DFT results

SrLa2Co [R3m, no. 160] by r2SCAN meta-GGA -> saturation magnetization 0.027 T, spin polarization at the Fermi level 18 %
Li4Au3F12 [Im-3, no. 204] by r2SCAN meta-GGA -> saturation magnetization 0.051 T, spin polarization at the Fermi level 100 %
K2CePu2S6 [C2/m, no. 12] by r2SCAN+rVV10 -> saturation magnetization 0.36 T, spin polarization at the Fermi level 100 %
Y4MgMn3O12 [P-1] by r2SCAN+U -> saturation magnetization 0.58 T
Ca6AlSb2 [P-62m] by r2SCAN+rVV10 -> saturation magnetization 0.040 T, spin polarization at the Fermi level 90 %
ZnFe5O8 [F-43m, no. 216] by r2SCAN meta-GGA -> saturation magnetization 1.10 T, spin polarization at the Fermi level -100 % [measured: Zn0.5Fe2.5O4 (alloy, spinel, Fd-3m): saturation moment per atom 0.829 μB]
CuFeSe4 [P2/m, no. 10] by r2SCAN meta-GGA -> saturation magnetization 0.29 T, spin polarization at the Fermi level 42 %
La3In4 [Immm, no. 71] by r2SCAN meta-GGA -> saturation magnetization 0.043 T, spin polarization at the Fermi level 20 %
LiCr2F6 [Pc, no. 7] by r2SCAN+U -> saturation magnetization 0.80 T
Al2PuCl8 [C2/c, no. 15] by r2SCAN+rVV10 -> saturation magnetization 0.23 T
Ce(CO3)F [P-62c] by r2SCAN+U -> saturation magnetization 0.16 T
K3TiBr6 [P2_1/c, no. 14] by r2SCAN+U+rVV10 -> saturation magnetization 0.036 T
FeNiRh4Al2 [P4/mmm, no. 123] by r2SCAN meta-GGA -> saturation magnetization 0.72 T
Sc6PdTe2 [P-62m, no. 189] by r2SCAN meta-GGA -> saturation magnetization 0.023 T, spin polarization at the Fermi level -14 %
Ti3CoAl3Si2 [P-62m, no. 189] by r2SCAN meta-GGA -> saturation magnetization 0.21 T, spin polarization at the Fermi level 24 %
Sc6PdSi2 [P-62m, no. 189] by r2SCAN meta-GGA -> saturation magnetization 0.20 T, spin polarization at the Fermi level 77 %
Mo4O4(PO4)5 [Cc] by r2SCAN+U -> saturation magnetization 0.024 T
Cs2CdFe3F12 [C2/m, no. 12] by r2SCAN+U -> saturation magnetization 0.16 T
MnCoRhGe [F-43m, no. 216] by r2SCAN meta-GGA -> saturation magnetization 1.15 T, spin polarization at the Fermi level 73 % [measured: saturation moment per atom 1.225 μB (LiMgPdSn-type (Y-type) cubic Heusler, 5 K, vibrating sample magnetometry up to 50 kOe)]
Mg14FeSb [P-6m2, no. 187] by r2SCAN meta-GGA -> saturation magnetization 0.098 T, spin polarization at the Fermi level -8 %
Co5Ni7 [Cmmm, no. 65] by r2SCAN meta-GGA -> saturation magnetization 1.31 T, spin polarization at the Fermi level -67 %
Pd5Pt3 [I-4m2, no. 119] by r2SCAN meta-GGA -> saturation magnetization 0.24 T, spin polarization at the Fermi level -26 %
V3Cr3Mn2 [Pmmm, no. 47] by r2SCAN meta-GGA -> saturation magnetization 0.086 T, spin polarization at the Fermi level -48 %
CeAs [Fm-3m] by r2SCAN+rVV10 -> saturation magnetization 0.20 T, spin polarization at the Fermi level 87 %